Computed values

formula; space group; case; method; remark; result; experimental value
VCl3; R-3; -; r2SCAN meta-GGA; -; theoretical direct gap E_g^dir 0.88 eV; VCl3 (R-3): band gap = 2.08 eV (film, 1 layer, 4.3 K, scanning tunnelling spectroscopy)
Au₅Cu; -; film with its surfaces parallel to the (010) planes, ~8 Å thick ({11-20} of the parent hexagonal lattice), outermost Au replaced by Pd; DFT (PBEsol); -; mean density of states in a window of roughly ±0.2 eV centred on E_F 0.438 states/eV per atom; -
NaBS₂ (sodium metathioborate); R3̄c; sulfur self-interstitial; HSE06 hybrid DFT; further charges may be stable; "E(+2/0) - E_VBM 0.46 eV; E_CBM - E(+2/0) 3.04 eV; E(0/−2) - E_VBM 1.88 eV; E_CBM - E(0/−2) 1.61 eV"; -
Ca₃Pt₅Al₆; Pmmn; -; r2SCAN meta-GGA; -; DOS at the Fermi level 0.43 per eV per atom; -
HfNbSi; I4/mmm; -; r2SCAN meta-GGA; -; worst-axis resistivity scaling figure of merit ρ_0 × λ 18.1 ×10⁻¹⁶ Ω m²; -
alpha-germanium telluride; R3m; vanadium on the germanium site; r²SCAN+rVV10 with HSE06 band edges; -; number of unpaired spins in charge state 0 3; -
Ge/Al₀.₁₂₅Ga₀.₈₇₅As interface, (110) orientation, at the in-plane lattice constant of GaAs; -; -; HSE06+SOC; this method failed a lab check: barrier for electrons; CBO (Al₀.₁₂₅Ga₀.₈₇₅As relative to Ge) 0.0553 eV; -
C₁₇H₁₁Cl₂CuN₃; P1̄; -; r²SCAN+rVV10 shifted to the HSE06 gap; -; "long-wavelength refractive index 1.92; high-frequency relative permittivity 3.69; refractive index at a wavelength of 589 nm 2.00; birefringence in the long-wavelength limit 0.532; double refraction for 589 nm light 0.615; Abbe value 15"; -
SiBr₂Cl; C2/m; under 1.5 GPa pressure; HSE06+D3; -; "length of lattice vector a 6.202 angstrom; lattice parameter b 11.14 angstrom; unit-cell parameter c 7.112 angstrom; crystallographic density D_x 3.125 g/cm^3; avg. NN distance r_NN 2.107 angstrom; shortest Cl–neighbor distance in the first coordination shell 2.027 angstrom"; -
Ba₃Sr₂Ti₅O₁₅; C2/m; structure relaxed at the r²SCAN level; HISS; -; theoretical band gap 3.96 eV; Ba0.6Sr0.4TiO3 (alloy, Pm-3m): optical gap = 3.1 eV (ceramic, UV-vis absorption)
ZrRhPdCu; Pmmm; -; DFT (PBEsol); -; lowest zone-center optical phonon frequency (negative if imaginary) 145.1 cm⁻¹; -
Sr2InSbO6; P21/c; at 600 K; r2SCAN meta-GGA; -; "κ_L,a 2.1 W/(m·K); b-direction phonon thermal conductivity k_ph 2.1 W/(m·K); c-axis lattice thermal conductivity 2.2 W/(m·K)"; -